r2SCAN+rVV10 shifted to the HSE06 gap gives IBrCl (P1, triclinic) a n(0) of 2.49, an electronic part of the relative permittivity (ε_el) of 6.22, an optical constant n at 589 nm of 3.11, a birefringence in the long-wavelength limit of 1.026, a double refraction for 589 nm light of 2.094 and a threshold energy for direct absorption of 1 per micrometer of 2.41 eV. r2SCAN+rVV10 shifted to the HSE06 gap gives Li2TlLaBr6 (R3, rhombohedral) a n(0) of 1.90, an electronic part of the relative permittivity (ε_el) of 3.62, an optical constant n at 589 nm of 1.95, a birefringence in the long-wavelength limit of 0.033, a double refraction for 589 nm light of 0.036 and a reciprocal dispersive power of 29. r2SCAN shifted to the HSE06 gap gives Ca2Cu2HfS5 (C2/m, monoclinic) a n(0) of 2.70, an electronic part of the relative permittivity (ε_el) of 7.28, an optical constant n at 589 nm of 2.86, a birefringence in the long-wavelength limit of 0.181, a double refraction for 589 nm light of 0.240 and a threshold energy for direct absorption of 1 per micrometer of 1.27 eV. r2SCAN shifted to the HSE06 gap gives CsUPuO6 (Imma, orthorhombic) a n(0) of 2.09, an electronic part of the relative permittivity (ε_el) of 4.35, an optical constant n at 589 nm of 2.20, a birefringence in the long-wavelength limit of 0.156, a double refraction for 589 nm light of 0.236 and a threshold energy for direct absorption of 1 per micrometer of 2.71 eV. r2SCAN+rVV10 shifted to the HSE06 gap gives C6H14O (C2/m) a n(0) of 1.54, an electronic part of the relative permittivity (ε_el) of 2.38, an optical constant n at 589 nm of 1.55, a birefringence in the long-wavelength limit of 0.027, a double refraction for 589 nm light of 0.027 and a reciprocal dispersive power of 73. r2SCAN shifted to the HSE06 gap gives NaBeVS3 (Cmcm, orthorhombic) a n(0) of 2.52, an electronic part of the relative permittivity (ε_el) of 6.33, an optical constant n at 589 nm of 2.80, a birefringence in the long-wavelength limit of 0.581, a double refraction for 589 nm light of 1.147 and a threshold energy for direct absorption of 1 per micrometer of 1.81 eV. r2SCAN shifted to the HSE06 gap predicts that NpPS4 (I41/acd) has a n(0) of 2.32, an electronic part of the relative permittivity (ε_el) of 5.37, an optical constant n at 589 nm of 2.42, a birefringence in the long-wavelength limit of 0.047, a double refraction for 589 nm light of 0.056 and a reciprocal dispersive power of 14. r2SCAN shifted to the HSE06 gap predicts that NaAl(CN2)2 (Pbcn) has a n(0) of 1.89, an electronic part of the relative permittivity (ε_el) of 3.56, an optical constant n at 589 nm of 1.92, a birefringence in the long-wavelength limit of 0.624, a double refraction for 589 nm light of 0.671 and a reciprocal dispersive power of 34. r2SCAN shifted to the HSE06 gap gives Zn2Sn3O8 (C2/m) a n(0) of 1.91, an electronic part of the relative permittivity (ε_el) of 3.66, an optical constant n at 589 nm of 1.95, a birefringence in the long-wavelength limit of 0.058, a double refraction for 589 nm light of 0.054 and a reciprocal dispersive power of 31. r2SCAN shifted to the HSE06 gap gives NaNbS2 (P6_3/mmc, hexagonal) a n(0) of 3.24, an electronic part of the relative permittivity (ε_el) of 10.5, an optical constant n at 589 nm of 4.59, a birefringence in the long-wavelength limit of 0.858, a double refraction for 589 nm light of 2.014 and a threshold energy for direct absorption of 1 per micrometer of 1.77 eV. r2SCAN shifted to the HSE06 gap gives FrAlH4 (I4_1/amd, tetragonal) a n(0) of 1.63, an electronic part of the relative permittivity (ε_el) of 2.65, an optical constant n at 589 nm of 1.65, a birefringence in the long-wavelength limit of 0.001, a double refraction for 589 nm light of 0.001 and a reciprocal dispersive power of 33. r2SCAN+rVV10 shifted to the HSE06 gap gives CsNiCl3-type CsCdBr3 a n(0) of 1.86, an electronic part of the relative permittivity (ε_el) of 3.46, an optical constant n at 589 nm of 1.90, a birefringence in the long-wavelength limit of 0.007, a double refraction for 589 nm light of 0.005 and a reciprocal dispersive power of 28. Measurements on it find a refractive index of 1.76 (at 1000 nm, quoted in a review table). r2SCAN+rVV10 shifted to the HSE06 gap predicts that BaTe2 (Pnma, orthorhombic) has a n(0) of 3.98, an electronic part of the relative permittivity (ε_el) of 15.8, an optical constant n at 589 nm of 3.44, a birefringence in the long-wavelength limit of 1.537, a double refraction for 589 nm light of 1.304 and a threshold energy for direct absorption of 1 per micrometer of 1.09 eV. r2SCAN+rVV10 shifted to the HSE06 gap gives BaPbHgO2I2 (Cm, monoclinic) a n(0) of 2.25, an electronic part of the relative permittivity (ε_el) of 5.06, an optical constant n at 589 nm of 2.36, a birefringence in the long-wavelength limit of 0.095, a double refraction for 589 nm light of 0.107 and a reciprocal dispersive power of 15. r2SCAN shifted to the HSE06 gap gives dolerophanite (Cu2O(SO4)) a n(0) of 1.86, an electronic part of the relative permittivity (ε_el) of 3.44, an optical constant n at 589 nm of 1.92, a birefringence in the long-wavelength limit of 0.127, a double refraction for 589 nm light of 0.144 and a reciprocal dispersive power of 15. As measured, it has a refractive index of 1.88 (dolerophanite, at 589 nm, greatest principal value). r2SCAN+rVV10 shifted to the HSE06 gap predicts that CsGdSe2 (R-3m) has a n(0) of 2.30, an electronic part of the relative permittivity (ε_el) of 5.28, an optical constant n at 589 nm of 2.45, a birefringence in the long-wavelength limit of 0.082, a double refraction for 589 nm light of 0.123 and a threshold energy for direct absorption of 1 per micrometer of 3.12 eV. r2SCAN shifted to the HSE06 gap + spin-orbit coupling gives AgGaSnTe4 (I-4, tetragonal) a n(0) of 3.21, an electronic part of the relative permittivity (ε_el) of 10.3, an optical constant n at 589 nm of 3.77, a birefringence in the long-wavelength limit of 0.022, a double refraction for 589 nm light of 0.047 and a threshold energy for direct absorption of 1 per micrometer of 1.32 eV. r2SCAN shifted to the HSE06 gap predicts that BaLaZnRuO6 (P1, triclinic) has a n(0) of 2.38, an electronic part of the relative permittivity (ε_el) of 5.65, an optical constant n at 589 nm of 2.53, a birefringence in the long-wavelength limit of 0.022, a double refraction for 589 nm light of 0.041 and a threshold energy for direct absorption of 1 per micrometer of 2.77 eV. r2SCAN+rVV10 shifted to the HSE06 gap gives CaNd2Po4 (P2/m, monoclinic) a n(0) of 3.01, an electronic part of the relative permittivity (ε_el) of 9.06, an optical constant n at 589 nm of 4.29, a birefringence in the long-wavelength limit of 0.195, a double refraction for 589 nm light of 0.826 and a threshold energy for direct absorption of 1 per micrometer of 1.95 eV. r2SCAN shifted to the HSE06 gap predicts that Tl2AgF7 (Cmmm, orthorhombic) has a n(0) of 1.64, an electronic part of the relative permittivity (ε_el) of 2.70, an optical constant n at 589 nm of 1.67, a birefringence in the long-wavelength limit of 0.043, a double refraction for 589 nm light of 0.048 and a reciprocal dispersive power of 29. r2SCAN+rVV10 shifted to the HSE06 gap predicts that NaLi2AsI6 (R3) has a n(0) of 2.42, an electronic part of the relative permittivity (ε_el) of 5.84, an optical constant n at 589 nm of 2.67, a birefringence in the long-wavelength limit of 0.005, a double refraction for 589 nm light of 0.014 and a reciprocal dispersive power of 6.3. r2SCAN shifted to the HSE06 gap + spin-orbit coupling predicts that trigonal BiF3 has a n(0) of 1.93, an electronic part of the relative permittivity (ε_el) of 3.72, an optical constant n at 589 nm of 1.97, a birefringence in the long-wavelength limit of 0.015, a double refraction for 589 nm light of 0.018 and a reciprocal dispersive power of 32. In the lab, BiF3 (phase not stated) shows a refractive index of 1.74 (at 589 nm). r2SCAN+rVV10 shifted to the HSE06 gap predicts that C4H11NO2 (P2_1/c, monoclinic) has a n(0) of 1.57, an electronic part of the relative permittivity (ε_el) of 2.45, an optical constant n at 589 nm of 1.58, a birefringence in the long-wavelength limit of 0.006, a double refraction for 589 nm light of 0.005 and a reciprocal dispersive power of 73. r2SCAN+rVV10 shifted to the HSE06 gap gives Ra2OBrF (P3m1, trigonal) a n(0) of 1.78, an electronic part of the relative permittivity (ε_el) of 3.15, an optical constant n at 589 nm of 1.81, a birefringence in the long-wavelength limit of 0.027, a double refraction for 589 nm light of 0.028 and a reciprocal dispersive power of 35.